Calculated properties

Crystal & Symmetry & Case & Method & Result & lab value \\
\hline
zinc-blende GaSb & F-43m & +1.5% biaxial strain in the (110) plane & PBE+D3 & atomic volume 30.0 Å3/atom & - \\
hafnium vanadium bromide HfVBr6 & P-31m, no. 162 & - & PBEsol+DMFT at 600 K, paramagnetic & maximum root-mean-square z component of the instantaneous local moment in DMFT 3.06 Bohr magnetons; largest dynamically screened local magnetic moment along a single axis in the paramagnetic phase (DMFT) 2.9 Bohr magnetons & - \\
rock-salt lanthanum phosphide & Fm-3m, no. 225 & - & BLYP & atomic volume 29.4 Å3/atom & volume = 27.34 Å³/atom (diffraction) \\
lutetium indium carbide Lu3InC & Pm-3m, no. 221 & - & PET-OMAD-S (machine-learned potential) & K_0 89 GPa & - \\